We ran DFT-r2SCAN on hexagonal Li$_2$O$_2$ (dilithium peroxide) in P-62m, hexagonal and found that its density is 2.37 g/cm³, its energy above competing phases is 14 meV/atom and its cohesive energy is 3.72 eV/atom. As measured, Li2O2 (hexagonal, P63/mmc) has a density of 2.31 g/cm³ (298 K). When trigonal Cu3 Te12 Zr5 in P-3m1, trigonal is calculated with r2SCAN, from the Fermi surface, the mean plasma frequency is 1.64 eV. We ran r2SCAN+rVV10 on monoclinic Cd3 Mn1 Na1 P3 in Pm, monoclinic and found that its largest atomic moment is 3.99 μB, its magnetisation is 0.00 T and its lead of parallel spins over the best other order is -250 meV per magnetic atom. When orthorhombic ordered Sn$_{0.25}$Si$_{0.75}$ in Fmm2, orthorhombic (+1% equibiaxial strain in (001)) is calculated with DFT (LDA), the energy relative to the unstrained cell is 1.866 meV/atom and the mean in-plane stress, positive in tension is 1.216 GPa. When tetragonal As2 B1 Ga1 in I-42d, tetragonal is calculated with r2SCAN+rVV10, the calculated band gap is 1.08 eV. We ran DFT-HSE06 on orthorhombic As1 Cu1 Se1 Si1 in Pmn2$_1$, orthorhombic and found that its calculated least direct gap is 0.89 eV. When tetragonal Ca1 Cu1 F4 in I4/mcm, tetragonal is calculated with r2SCAN+rVV10, the volume is 12.3 Å³ per atom. In experiments on Ca1 Cu1 F4 (I4/mcm), the volume is 12.43 Å³/atom (diffraction). We ran DFT-PBE on orthorhombic Ag1 Cs5 S2 in Imm2, orthorhombic and found that its calculated band gap is 1.62 eV. When ZrN in Fm-3m (on the lattice of TiN) is calculated with DFT-r2SCAN, the density of states within about 0.2 eV of the Fermi level is 0.251 states/eV per atom, the mean Fermi velocity is 12.58 10⁵ m/s, the Drude plasma energy (mean over directions) is 10.57 eV and the resistivity times mean free path, ρλ (mean over directions) is 5.726 10⁻¹⁶ Ω m². When monoclinic Ca1 Co1 N1 in P2$_1$/c, monoclinic is calculated with DFT-r2SCAN (remark: the magnetic order is undecided), the largest atomic moment is 0.94 μB, the magnetisation is 0.00 T, the size of the spin polarisation at Fermi level is 0.0 % and the lead of parallel spins over the best other order is -2 meV per magnetic atom. When a sheet of WMoS2Se2 in Cm (2 layers) is calculated with PET-OMAD-S+D3(BJ) (machine-learned potential), the cleavage energy is 0.90 J/m². When TlBiP2S6 in P21 is calculated with DFT-HSE06, the calculated least direct gap is 2.71 eV. Measurements on it find a band gap of 1.81 eV (optical). When trigonal S1 Se1 Sn1 in P-3m1, trigonal is calculated with r2SCAN+rVV10, the density is 5.15 g/cm³, the energy above competing phases is 11 meV/atom and the cohesive energy is 3.55 eV/atom. We ran DFT-r2SCAN on GaN (gallium mononitride) and found that its lowest optical phonon at the zone centre (negative if imaginary) is 136.8 cm⁻¹. We ran PBE+D3(BJ) on a neutral zirconium-on-tungsten antisite defect ($\mathrm{Zr_{W}}$) in trigonal S3 Se1 W1 Zr1 in P3m1, trigonal (24 atoms per supercell, pure elements as reference) and found that its formation energy is -1.50 eV. We ran DFT-PBEsol on tetragonal Be1 S2 Zn1 in P-4m2, tetragonal and found that its static dielectric constant is 8.3. We ran DFT-PBEsol on tetragonal PtS (platinous sulfide) in P4$_2$/mmc, tetragonal (ε_[001] = +0.5%, uniaxial) and found that its volume is 18.3 Å³ per atom. When unstrained PtS (P42/mmc) is measured, the volume is 18.36 Å³/atom (diffraction). When ScPd3Ag in Cm is calculated with DFT-PBEsol, the calculated band gap is 0.00 eV. We ran DFT-PBE on Sn2CSi in R3m (-0.5% biaxial strain in the (0001) plane) and found that its strain normal to the (0001) plane is 0.215 %. We ran PBEsol with the coupling to phonons on cubic Nb1 Ru2 Sc1 in Fm-3m, cubic and found that its Sommerfeld coefficient γ is 1.27 mJ/(mol K²). We ran MACE-MPA-0+D3(BJ) (machine-learned potential) on a sheet of ordered In$_{0.5}$Ga$_{0.5}$Se$_{0.5}$Te$_{0.5}$ (parallel bilayer, Se-on-Te stacking) and found that its binding energy of the two layers is 0.210 J/m². We ran DFT-r2SCAN on tetragonal Al2 Cu1 Ni1 Si2 in P-4m2, tetragonal and found that its volume is 14.1 Å³ per atom. When tetragonal Al1 In2 N2 P1 in I-4m2, tetragonal is calculated with DFT-r2SCAN, the density of states within about 0.2 eV of the Fermi level is 0.062 states/eV per atom. When K2Au3Sb2 in P3m1 is calculated with r2SCAN+rVV10, the density is 6.52 g/cm³ and the cohesive energy is 3.01 eV/atom.